Computed values

LaC<sub>2</sub> in C2/c, no. 15 by PET-OMat-S (machine-learned potential) -> bulk modulus B<sub>0</sub> 80 GPa [expt.: LaC2 (tetragonal CaC2-type, I4/mmm): bulk modulus = 76.3 GPa (300 K, synchrotron powder XRD in diamond anvil cell)]
Ti<sub>4</sub>Cu<sub>3</sub>Al in P4mm, no. 99, Mo dopant on a Ti site (site 2 of 4), 1 in 16 by GGA-PBEsol -> density of electronic states g(E) within roughly 0.4 eV on either side of the Fermi level 0.656 states/eV per atom
AgTaO<sub>3</sub> in R-3, no. 148 by r²SCAN -> mean force-constant self-term for Ag 44 N/m, mean force-constant self-term for Ta 515 N/m, mean force-constant self-term for O 220 N/m
K<sub>2</sub>LiScBr<sub>6</sub> in I4/m, no. 87 by GGA-PBEsol -> cell volume per atom 28.6 Å3/atom